Computed values

With DFT (PBEsol), we obtain for rhombohedral B1 In1 P2 in R3m, No. 160 (remark: without LO-TO splitting) a highest zone-center phonon of 719 cm-1.
Calculations on orthorhombic Ba1 Cd1 S2 in Pnma, No. 62 with HSE06+D3 yield a calculated band gap of 2.72 eV.
Calculations on orthorhombic Co1 Mn1 Nb1 in Cmcm, No. 63 with DFT (r2SCAN) yield a density of 8.48 g/cm³, a cohesive energy of 4.88 eV/atom and a states at Fermi level of 0.94 per eV per atom.
Calculations on orthorhombic F3 Mg1 Na1 in Cmcm, No. 63 with DFT (r2SCAN) yield a formation energy of -3.48 eV/atom. As measured, F3 Mg1 Na1 (Pnma) has a formation enthalpy of -1716 kJ/mol (298 K).
Calculations on orthorhombic I1 Lu1 S1 in Pmmn, No. 59 with r²SCAN+D4 yield a volume of 32.9 Å³/atom.
With DFT (PBE), we obtain for Rb3Mo2Cl9 in R3m a magnetic moment of 0.00 μB/atom.
Calculations on rhombohedral Li3 Lu1 O3 in R3̄c, No. 167 with HSE06 under pressure (with r²SCAN's cells and pressures) yield a least direct HSE06 gap's slope with the logarithm of the volume of -2.37 eV.
Calculations on Co3InPbS2 in R-3m with DFT (PBEsol) yield a calculated gap between filled and empty levels of 0.150 eV and a calculated widest gap near the Fermi level of 0.215 eV.
Calculations on AlHfCN in R3m with MACE-MPA-0 (machine-learned potential) yield a lowest optical phonon at the zone centre (negative if imaginary) of 164.2 cm⁻¹.
With WC, we obtain for cubic Ba3 Pb1 Se4 in Pm3̄m, No. 221 (remark: doubtful) a hole mass (harmonic mean over directions) of 0.223 m_e.
Calculations on Ge3Br2Cl4 in P-1 with DFT (r2SCAN) yield an electronic permittivity of 4.37.
Calculations on cubic Cu2 Ge1 Mg1 in Fm3̄m, No. 225 with AM05 yield a volume of 14.1 Å³/atom.
Calculations on B2 CoAl in Pm-3m with DFT (PBEsol) yield a resistivity at 300 K of 3.8 μΩ cm. Experiment gives it a resistivity of 16.6 μΩ cm.
With PBE+D3, we obtain for rhombohedral Ba1 Ca1 Cl2 F2 in R3m, No. 160 (remark: doubtful) a hole mass (harmonic mean over directions) of 8.001 m_e.
Calculations on tetragonal Cu1 Ir1 in P4/mmm, No. 123 with DFT (PBE) yield an elastic Debye temperature of 300.1 K.
Calculations on Au3Cu3Sn5Sb in P3m1 with DFT (LDA) (remark: doubtful: it includes the strain energy of another functional's geometry) yield a formation energy of -0.13 eV/atom.